compound	symmetry	case	theory	remark	result	expt.
MnFeO3	Ibca	-	r2SCAN+U	-	conduction-band effective mass 4.70 m_e	-
BaZnMnSe3	Cmcm	-	hybrid DFT (HSE06)	-	calculated min. direct gap 2.36 eV	-
Li2Ce2O2TeSe	P4mm	-	DFT (r2SCAN)	-	magnetic moment 0.25 Bohr magnetons per atom	-
chalcopyrite CdGeAs2	-	-	rVV10	-	effective isotropic shear modulus μ 24.8 GPa; isotropic modulus of elasticity E 64.0 GPa; ν_iso 0.292; C11 75.5 GPa; C12 39.7 GPa; C13 41.1 GPa	shear modulus = 28 GPa, Young's modulus = 74 GPa, Poisson's ratio = 0.315, C11 = 94.5 GPa (tetragonal, single crystal, 298 K), C12 = 59.6 GPa (chalcopyrite, single crystal, 290 K, ultrasonic wave velocity), C13 = 59.7 GPa (tetragonal, single crystal, 298 K)
SrMg2Y	Fm-3m	-	PET-OMat-S (machine-learned potential)	-	volume per atom 31.5 Å³ per atom	-
V2FeRu	P4/mmm	-	DFT (r2SCAN)	-	main component Vzz of the EFG tensor at Ru 0.54 ×10²¹ V/m²; asymmetry parameter of the electric field gradient at Ru 0.00; modulus of the ruthenium nuclear quadrupole coupling e²Qq/h 6.06 MHz; position of the highest-frequency peak in the ruthenium NQR spectrum 1.82 MHz	-
HfZrO	P21/c	-	DFT (r2SCAN)	-	bulk modulus B 174 GPa	-
ScZr5	P-62m	-	DFT-PBEsol	-	C33 165.5 GPa; C44 36.88 GPa; ν_VRH 0.293; speed of sound (longitudinal, polycrystalline) 4.946 km s⁻¹; S-wave velocity of the polycrystalline material 2.675 km s⁻¹; ΘD (elastic) 314.8 K	-
Pb3CdSe2Te2	R-3m	-	DFT-PBEsol	-	formation energy from the elements -0.42 eV/atom	-
Ba4Cu3TiO9	Pm-3n	-	DFT (r2SCAN)	-	Curie–Weiss temperature -376 K	-
YBiNi2O6	R3	for T = 600 K	r2SCAN+U	-	κph ∥ a 3.9 W/m·K; lattice contribution to the b-axis thermal conductivity 3.9 W/m·K; κph ∥ c 3.9 W/m·K	-
BaLa4Cr4TiO15	C2/c	-	r2SCAN+U	-	electron density-of-states effective mass 7.6 m_e; Nc at 300 K 5.2e+20 cm⁻³; energy separation to the next conduction band of the same spin 0.00 eV; hole mass 8.7 m_e; hole DOS mass mdh 11 m_e; effective density of states at the valence band edge at 300 K 9e+20 cm⁻³	-
Ca3In2Ge3O12 garnet	-	-	DFT (r2SCAN)	-	bulk modulus divided by modulus of rigidity 2.09; speed of longitudinal sound waves 6.50 km s⁻¹; shear sound velocity 3.51 km s⁻¹; Debye sound velocity vD 3.92 km s⁻¹; Debye temperature 503 K; amorphous limit of the lattice thermal conductivity 1.4 W/m·K	-
Ag2SnSiTe4	Fmm2	neutral interstitial silver (Ag_i), 32-atom supercell	DFT-PBEsol	-	electronic density of states near the Fermi level (within about 0.4 eV) 0.237 states/eV per atom	-
TlLaSe2	R-3m	-	r2SCAN+rVV10 shifted to the HSE06 gap	-	refractive index at 589 nm (E ⊥ c) 2.96; refractive index along the c axis at 589 nm 2.97	-
Sn2Ge3C	Cm	neutral vacancy on the germanium sublattice (VGe) (next to 1 C), 30 atoms per supercell, pure elements as reference	SOGGA	doubtful: it includes the strain energy of another functional's geometry	defect formation energy 0.55 eV	-
amorphous B0.7Al0.3O1.5 on GaN	-	-	r2SCAN with hybrid band edges	a learned potential made the glass	valence band offset (hole barrier) 1.855 eV	-
PdIn6Bi2	P-62m	-	hybrid DFT (HSE06)	-	calculated E_gap 0.00 eV	-
Ca2Si5N8	Cc	-	DFT (r2SCAN)	signs depend on the cell's orientation	SHG tensor component d32 0.99 pm/V; SHG tensor component d33 -0.62 pm/V; SHG tensor component d12 -0.52 pm/V; SHG tensor component d11 0.32 pm/V; SHG tensor component d13 0.24 pm/V; SHG tensor component d31 -0.11 pm/V	-
MgNiMnF6	P-31c	-	r2SCAN+U	-	modulus of the nickel nuclear quadrupole coupling e²Qq/h 0.339 MHz; position of the highest-frequency peak in the nickel NQR spectrum 0.170 MHz; main component Vzz of the EFG tensor at Mn 0.101 ×10²¹ V/m²; asymmetry parameter of the electric field gradient at Mn 0.00; modulus of the manganese nuclear quadrupole coupling e²Qq/h 0.808 MHz; position of the highest-frequency peak in the manganese NQR spectrum 0.243 MHz	-
beta-TeO2	-	(010) surface, O-terminated, with Te, O and O beneath, from the bulk band edges	r2SCAN+rVV10	-	surface ionization potential (IP) 7.18 eV	-
L12-ordered AgAu3	-	-	DFT (r2SCAN)	-	rigidity modulus 23.2 GPa; modulus of elasticity in tension 66.0 GPa; transverse contraction ratio 0.42; crystal density 16.6 g/cm3; bulk modulus 140 GPa; universal anisotropic index 0.87	-
HgTe	P3221	-2.4% uniaxial strain along [0001]	hybrid DFT (HSE06)	-	calculated E_gap 1.31 eV	unstrained HgTe (zincblende, F-43m): band gap = 0.0 eV (298 K, zero-gap, direct)
Ca3AsN(100)/germanium(110) junction	-	-	r2SCAN+rVV10	-	work of interfacial separation 1.41 J m-2; shortest distance across the interface 1.86 angstrom; interfacial dipole -2.54 eV	-
Eu3Rh4Al12	P63/mmc	-	DFT (r2SCAN)	-	electronic DOS at the Fermi energy 0.52 per eV per atom	-
Rb2I2BrCl	P-1	2/2 superlattice	DFT (r2SCAN)	-	total (electronic + ionic) dielectric constant 7.8	-
Ni(VO)2(PO4)2	P21/c	for T = 600 K	r2SCAN+U	-	phonon frequency at 50% of cumulative κ_lat (grain size 100 nm) 83 cm⁻¹; phonon frequency at 90% of cumulative κ_lat (grain size 100 nm) 401 cm⁻¹	-
Sc6As2SeS3	C2/m	-	DFT (r2SCAN)	-	imaginary part of the interband dielectric function at 0.5 eV 48; imaginary part of the interband dielectric function at 0.75 eV 14; imaginary part of the interband dielectric function at 1 eV 7.0; imaginary part of the interband dielectric function at 1.25 eV 4.6; imaginary part of the interband dielectric function at 1.5 eV 3.3; imaginary part of the interband dielectric function at 2 eV 3.8	-
NaRhZrO4	Imma	Na vacancy	r2SCAN with HSE06 band edges	further charges may be stable	ε(-1/0) − Ev 0.47 eV; Ec − ε(-1/0) 2.61 eV	-
Mg7Si2Sb2	Cmm2	-	DFT (r2SCAN)	-	rigidity modulus 34 GPa; modulus of elasticity in tension 82 GPa	-
HP-clinoenstatite MgSiO3	-	for T = 300 K	DFT (r2SCAN)	-	κ-weighted median phonon group velocity for transport along the least conductive direction 2.9 km s⁻¹; median relaxation time of heat-carrying phonons along the lowest-κ direction 4.9 ps	-
Fe3RhAl4	P4/mmm	double counting: fixed, bands: r2scan, kelvin: 600	r2SCAN+DMFT at 600 K with a fixed double counting	-	share of the density of states projected onto magnetic ions at the poorer gap edge in dynamical mean-field theory (0 if there is no gap or a wide band sets it) 0.00 %	-